According to r2SCAN+rVV10 with HSE06 band edges, P63/mmc MoSe2(0001) on P-1 Ca2V2O7(001) has a valence-band offset (film minus the substrate) of 2.45 eV and a conduction-band offset (film minus the substrate) of -0.66 eV.

At the r²SCAN level, HgF2 (space group Pnma) shows a cell volume per atom of 13 Å^3/atom. Experimentally, HgF2 (Fm-3m) has a volume of 14.17 Å³/atom (diffraction).

According to r2SCAN+rVV10, Y2TeS2 (space group Immm) has an electron band mass of 0.50 m_0.

According to r²SCAN, Fe$_5$Zn$_2$Al (space group I4/mmm, No. 139) has a zz component of the Zn electric-field-gradient tensor in its principal axis system of -3.98 ×10²¹ V/m², an asymmetry parameter of the electric field gradient at Zn of 0.00, a magnitude of e²qQ/h at the Zn site of 11.7 MHz, a Zn NQR frequency ν$_{NQR}$ (highest line) of 3.52 MHz, a zz component of the Al electric-field-gradient tensor in its principal axis system of -0.35 ×10²¹ V/m² and an asymmetry parameter of the electric field gradient at Al of 0.00.